First-principles data

formula, space group, observed, method, remark, result
MnNaSb, #62, "MnNaSb (PbFCl type, P4/nmm): ordered moment = 4.08 μB (for Mn, extrapolated to 0 K)", r2SCAN+rVV10, -, maximum atomic magnetic moment μ_max 4.20 μ_B; magnetic polarization J 0.00 T; energy of the lowest non-ferromagnetic order relative to the ferromagnetic state -242 meV per magnetic atom
LaCo2Ge2, I4/mmm, -, r²SCAN, -, maximum atomic magnetic moment μ_max 1.15 μ_B; magnetic polarization J 0.00 T; absolute DOS spin polarization at EF 0.0 %; energy of the lowest non-ferromagnetic order relative to the ferromagnetic state -26 meV per magnetic atom
Al3MnZr5, #193, -, r²SCAN, -, maximum atomic magnetic moment μ_max 4.25 μ_B; magnetic polarization J 0.00 T; absolute DOS spin polarization at EF 0.0 %; energy of the lowest non-ferromagnetic order relative to the ferromagnetic state -100 meV per magnetic atom
Ca4MnSe5, R-3m, -, r2SCAN+rVV10, -, maximum atomic magnetic moment μ_max 4.49 μ_B; magnetic polarization J 0.00 T; energy of the lowest non-ferromagnetic order relative to the ferromagnetic state -30 meV per magnetic atom
Li3Ni5FeO9, C2/m, -, r2SCAN+U, the magnetic order is undecided, maximum atomic magnetic moment μ_max 3.95 μ_B; magnetic polarization J 0.15 T; energy of the lowest non-ferromagnetic order relative to the ferromagnetic state -16 meV per magnetic atom
TcOF2, Cmc21, -, r2SCAN+rVV10, -, maximum atomic magnetic moment μ_max 1.52 μ_B; magnetic polarization J 0.00 T; energy of the lowest non-ferromagnetic order relative to the ferromagnetic state -86 meV per magnetic atom
PtSc2TcO6, Cmmm, -, r²SCAN, -, maximum atomic magnetic moment μ_max 0.65 μ_B; magnetic polarization J 0.00 T; energy of the lowest non-ferromagnetic order relative to the ferromagnetic state -3 meV per magnetic atom
RhNiNa2O6, #15, -, r2SCAN+U, -, maximum atomic magnetic moment μ_max 0.99 μ_B; magnetic polarization J 0.00 T; energy of the lowest non-ferromagnetic order relative to the ferromagnetic state -30.5 meV per magnetic atom
Magnéli phase tetravanadium heptoxide, -, -, r2SCAN+U, -, maximum atomic magnetic moment μ_max 1.32 μ_B
Th3PaO8, R-3m, -, HSE, -, maximum atomic magnetic moment μ_max 0.79 μ_B; magnetic polarization J 0.00 T; energy of the lowest non-ferromagnetic order relative to the ferromagnetic state -28 meV per magnetic atom
RuOBr2, Immm, -, r²SCAN, -, maximum atomic magnetic moment μ_max 0.58 μ_B; magnetic polarization J 0.00 T
PdNiCs2F6, #160, -, r2SCAN+U, -, maximum atomic magnetic moment μ_max 1.74 μ_B; magnetic polarization J 0.14 T
ZnPt2Co2, #139, -, r²SCAN, -, maximum atomic magnetic moment μ_max 2.13 μ_B; magnetic polarization J 0.00 T; absolute DOS spin polarization at EF 0.0 %; energy of the lowest non-ferromagnetic order relative to the ferromagnetic state -7 meV per magnetic atom
Rh2CoFe, #225, -, r²SCAN, -, maximum atomic magnetic moment μ_max 3.34 μ_B; magnetic polarization J 1.67 T; absolute DOS spin polarization at EF 77 %; energy of the lowest non-ferromagnetic order relative to the ferromagnetic state 39 meV per magnetic atom
VLaKO4, #129, -, r²SCAN, -, maximum atomic magnetic moment μ_max 0.67 μ_B; magnetic polarization J 0.00 T; energy of the lowest non-ferromagnetic order relative to the ferromagnetic state -71 meV per magnetic atom
ZnCo4, #92, -, r²SCAN, -, maximum atomic magnetic moment μ_max 1.91 μ_B; magnetic polarization J 1.41 T; absolute DOS spin polarization at EF 52 %; energy of the lowest non-ferromagnetic order relative to the ferromagnetic state 183 meV per magnetic atom
WMgEu2O6, #14, -, GGA-PBE, -, maximum atomic magnetic moment μ_max 6.51 μ_B; magnetic polarization J 0.00 T; energy of the lowest non-ferromagnetic order relative to the ferromagnetic state -4 meV per magnetic atom
ZnGd2Sb4, #115, -, r2SCAN+rVV10, -, maximum atomic magnetic moment μ_max 7.09 μ_B; magnetic polarization J 0.00 T; absolute DOS spin polarization at EF 0.0 %; energy of the lowest non-ferromagnetic order relative to the ferromagnetic state -6 meV per magnetic atom
Cd2Y, #123, -, r²SCAN, -, maximum atomic magnetic moment μ_max 0.18 μ_B; magnetic polarization J 0.02 T; absolute DOS spin polarization at EF 1 %; energy of the lowest non-ferromagnetic order relative to the ferromagnetic state 0.0 meV per magnetic atom
Ba2CuN2, I4/mmm, -, r2SCAN+rVV10, -, maximum atomic magnetic moment μ_max 0.29 μ_B; magnetic polarization J 0.11 T; absolute DOS spin polarization at EF 100 %; energy of the lowest non-ferromagnetic order relative to the ferromagnetic state 4 meV per magnetic atom
NiCr, #123, -, GGA-PBE, -, maximum atomic magnetic moment μ_max 1.80 μ_B; magnetic polarization J 0.00 T; absolute DOS spin polarization at EF 0.0 %
Li2CuO2, C2/c, "Li2CuO2 (Immm): saturation moment per atom = 0.198 μB (single crystal, in a saturating field, 1.45 K, pulsed-field magnetization to 60 T); Li2CuO2 (orthorhombic Immm): ordered moment = 0.96 μB (for Cu, powder neutron diffraction)", r²SCAN, -, maximum atomic magnetic moment μ_max 0.63 μ_B; magnetic polarization J 0.00 T; energy of the lowest non-ferromagnetic order relative to the ferromagnetic state -2 meV per magnetic atom
Cu3MnCsAs2, #62, -, r2SCAN+rVV10, -, maximum atomic magnetic moment μ_max 3.85 μ_B; magnetic polarization J 0.00 T; absolute DOS spin polarization at EF 0.0 %; energy of the lowest non-ferromagnetic order relative to the ferromagnetic state -104 meV per magnetic atom
FeBiSr2O6, #14, -, r2SCANh, -, maximum atomic magnetic moment μ_max 3.95 μ_B; magnetic polarization J 0.00 T; energy of the lowest non-ferromagnetic order relative to the ferromagnetic state -84 meV per magnetic atom
AlPtMn, #194, -, r²SCAN, the magnetic order is undecided, maximum atomic magnetic moment μ_max 3.96 μ_B; magnetic polarization J 1.04 T; absolute DOS spin polarization at EF 3 %; energy of the lowest non-ferromagnetic order relative to the ferromagnetic state 2 meV per magnetic atom
VP2O7, #14, -, PBE+U, the magnetic order is undecided, maximum atomic magnetic moment μ_max 0.82 μ_B; magnetic polarization J 0.11 T; energy of the lowest non-ferromagnetic order relative to the ferromagnetic state 0.0 meV per magnetic atom
RuVB2O6, #148, -, r2SCAN+U, -, maximum atomic magnetic moment μ_max 1.58 μ_B; magnetic polarization J 0.13 T; energy of the lowest non-ferromagnetic order relative to the ferromagnetic state -16 meV per magnetic atom
W2Rb3I9, #160, -, r2SCAN+rVV10, -, maximum atomic magnetic moment μ_max 1.43 μ_B; magnetic polarization J 0.00 T; energy of the lowest non-ferromagnetic order relative to the ferromagnetic state -168 meV per magnetic atom
VCsS2, #71, -, r2SCAN+rVV10, -, maximum atomic magnetic moment μ_max 1.27 μ_B; magnetic polarization J 0.00 T; energy of the lowest non-ferromagnetic order relative to the ferromagnetic state -73.3 meV per magnetic atom
FeNa2O3, #36, -, r2SCAN+U, -, maximum atomic magnetic moment μ_max 3.13 μ_B; magnetic polarization J 0.00 T; energy of the lowest non-ferromagnetic order relative to the ferromagnetic state -101 meV per magnetic atom
MnVSb2, #164, -, r2SCAN+rVV10, -, maximum atomic magnetic moment μ_max 3.65 μ_B; magnetic polarization J 0.11 T; absolute DOS spin polarization at EF 4 %; energy of the lowest non-ferromagnetic order relative to the ferromagnetic state -8 meV per magnetic atom
K2FeAuC4N4, #10, -, r²SCAN, -, maximum atomic magnetic moment μ_max 2.49 μ_B; magnetic polarization J 0.15 T; energy of the lowest non-ferromagnetic order relative to the ferromagnetic state 17 meV per magnetic atom